Simulation summary

| compound | space group | case | observed | method | result |
|---|---|---|---|---|---|
| LaAuSi | P-6m2, No. 187 | - | - | PBEsol, harmonic | ratio of upper to lower edge frequency of the lowest phonon band gap (PBEsol, 1 if no gap) 1.61; PBEsol zero-point energy 26.2 meV/atom; phonon entropy at 298 K calculated with the PBEsol functional 119.7 J/(mol K) |
| NaCl-type thorium monosulphide (ThS) | - | element: Th | standard entropy 69.82 J/(mol K) (298.15 K, isoperibol and adiabatic calorimetry) | PBEsol, harmonic | ratio of upper to lower edge frequency of the lowest phonon band gap (PBEsol, 1 if no gap) 2.58; PBEsol zero-point energy 36.0 meV/atom; phonon entropy at 298 K calculated with the PBEsol functional 65.8 J/(mol K); Th-projected mean phonon frequency from PBEsol 97 1/cm; PBEsol average force constant of thorium 163 N/m; PBEsol rms displacement of Th along one axis at 0 K 0.0296 Å |
| Zr2AuH2 | I4/mmm, No. 139 | element: Au | - | PBEsol, harmonic | ratio of upper to lower edge frequency of the lowest phonon band gap (PBEsol, 1 if no gap) 1.12; PBEsol zero-point energy 96.4 meV/atom; phonon entropy at 298 K calculated with the PBEsol functional 130.0 J/(mol K); isochoric heat capacity at T = 298 K from harmonic lattice dynamics (DFT-PBEsol) 79.0 J/(mol K); Au-projected mean phonon frequency from PBEsol 64 1/cm; PBEsol rms displacement of Au along one axis at 298 K 0.130 Å |
| V2OsSi | Ama2, No. 40 | - | - | PBEsol, harmonic | ratio of upper to lower edge frequency of the lowest phonon band gap (PBEsol, 1 if no gap) 1; PBEsol zero-point energy 47.0 meV/atom; phonon entropy at 298 K calculated with the PBEsol functional 94.8 J/(mol K); isochoric heat capacity at T = 298 K from harmonic lattice dynamics (DFT-PBEsol) 87.2 J/(mol K) |